DFT results

CaHPO4 in P1 by r2SCAN (remark: without LO-TO splitting) → ω$_{max}$(Γ) 2899 cm⁻¹
Sc$_2$AlN$_3$ in C2/m, strained +0.75% in shear between [010] and [100] by PBEsol (remark: without LO-TO splitting) → ω$_{max}$(Γ) 737 cm⁻¹
L10 NbIr by PET-OMAD-S (machine-learned potential) (remark: without LO-TO splitting) → ω$_{max}$(Γ) 206 cm⁻¹
Mg$_2$CuInS$_4$ in I-42m by r2SCAN (remark: without LO-TO splitting) → ω$_{max}$(Γ) 355 cm⁻¹
YScGeO5 in C2/c by r2SCAN (remark: has imaginary modes; without LO-TO splitting) → ω$_{max}$(Γ) 810 cm⁻¹
SrGeOS$_2$ in P2$_1$2$_1$2$_1$ by r2SCAN (remark: without LO-TO splitting) → ω$_{max}$(Γ) 821 cm⁻¹
LiInSSe in I2$_1$2$_1$2$_1$, [100] axis strained uniaxially by +1.5% by r2SCAN (remark: without LO-TO splitting) → ω$_{max}$(Γ) 350 cm⁻¹
LaRhNiSi$_2$ in I-4m2 by MACE-MPA-0 (machine-learned potential) (remark: without LO-TO splitting) → ω$_{max}$(Γ) 310 cm⁻¹
VFeP in P63/mmc by PBEsol (remark: without LO-TO splitting) → ω$_{max}$(Γ) 394 cm⁻¹
Sc$_3$SbSe$_2$Te$_4$ in R3m by r2SCAN+D3(BJ) (remark: without LO-TO splitting) → ω$_{max}$(Γ) 262 cm⁻¹
CsInBr3 in Imm2 by r2SCAN (remark: without LO-TO splitting) → ω$_{max}$(Γ) 230 cm⁻¹
Sr3Zn3BiAs2H3 in R3, at 2.5 GPa by PET-OMat-S (machine-learned potential) (remark: without LO-TO splitting) → ω$_{max}$(Γ) 1216 cm⁻¹
Zr3AuN in Pm-3m by r2SCAN (remark: without LO-TO splitting) → ω$_{max}$(Γ) 569 cm⁻¹
orthorhombic Ba$_2$SiO$_4$ in Pnma by r2SCANh (remark: without LO-TO splitting) → ω$_{max}$(Γ) 946 cm⁻¹; vs lab value: highest zone-centre phonon = 910 cm⁻¹ (powder, Raman)
CaLaAg$_4$ in Imm2 by PBEsol (remark: without LO-TO splitting) → ω$_{max}$(Γ) 175 cm⁻¹
In$_2$Al$_2$P$_3$As in P-4m2 by GFN1-xTB (tight binding) (remark: without LO-TO splitting) → ω$_{max}$(Γ) 370 cm⁻¹
baddeleyite-type TaNO, under biaxial strain of -0.8% in the (010) plane by r2SCAN (remark: without LO-TO splitting) → ω$_{max}$(Γ) 849 cm⁻¹; vs lab value: unstrained TaNO (P21/c): highest zone-centre phonon = 835 cm⁻¹ (powder, Raman at ambient conditions)
TaNi$_7$ in P-6m2 by r2SCAN (remark: without LO-TO splitting) → ω$_{max}$(Γ) 292 cm⁻¹
HfPt$_3$S$_8$ in P-3m1, under biaxial strain of -1.5% in the (0001) plane by rVV10 (remark: without LO-TO splitting) → ω$_{max}$(Γ) 329 cm⁻¹
Ni$_{12}$MgSi$_3$ in P4/mmm by PBEsol (remark: without LO-TO splitting) → ω$_{max}$(Γ) 371 cm⁻¹
orthorhombic SiAs$_2$ by r2SCAN+rVV10 (remark: without LO-TO splitting) → ω$_{max}$(Γ) 445 cm⁻¹
KVO$_3$ in Pbcm by r2SCAN (remark: without LO-TO splitting) → ω$_{max}$(Γ) 1001 cm⁻¹
413 MAX phase AlTi$_4$N$_3$ by OFR2 (remark: without LO-TO splitting) → ω$_{max}$(Γ) 614 cm⁻¹; vs lab value: highest zone-centre phonon = 596 cm⁻¹ (highest Raman-active mode, E1g, Raman spectroscopy)
Chevrel phase CaMo$_6$S$_8$ by r2SCAN (remark: without LO-TO splitting) → ω$_{max}$(Γ) 437 cm⁻¹
MgGaTlSe2Te2 in C2, +3% shear strain between [001] and [010] by PET-MAD-S 1.6 (machine-learned potential) (remark: without LO-TO splitting) → ω$_{max}$(Γ) 265 cm⁻¹
Na3Ca2BiO6 in Fddd by r2SCAN (remark: without LO-TO splitting) → ω$_{max}$(Γ) 536 cm⁻¹
rocksalt InAs, [110] axis strained uniaxially by -1.5% by r2SCAN (remark: without LO-TO splitting) → ω$_{max}$(Γ) 122 cm⁻¹; vs lab value: unstrained InAs (F-43m): highest zone-centre phonon = 216.3 cm⁻¹ (Raman line scan)
Zn$_2$GaNO$_2$ in Cmc2$_1$ by MACE-MPA-0 (machine-learned potential) (remark: without LO-TO splitting) → ω$_{max}$(Γ) 656 cm⁻¹
triclinic CaGe$_2$O$_5$ by r2SCAN (remark: without LO-TO splitting) → ω$_{max}$(Γ) 875 cm⁻¹
V3Fe in Pm-3n by r2SCAN (remark: without LO-TO splitting) → ω$_{max}$(Γ) 348 cm⁻¹
GeSn$_9$ in R3m by PBEsol (remark: without LO-TO splitting) → ω$_{max}$(Γ) 209 cm⁻¹
Cd$_6$HgSe$_3$Te$_4$ in R3m by Stillinger-Weber (force field) (remark: without LO-TO splitting) → ω$_{max}$(Γ) 243 cm⁻¹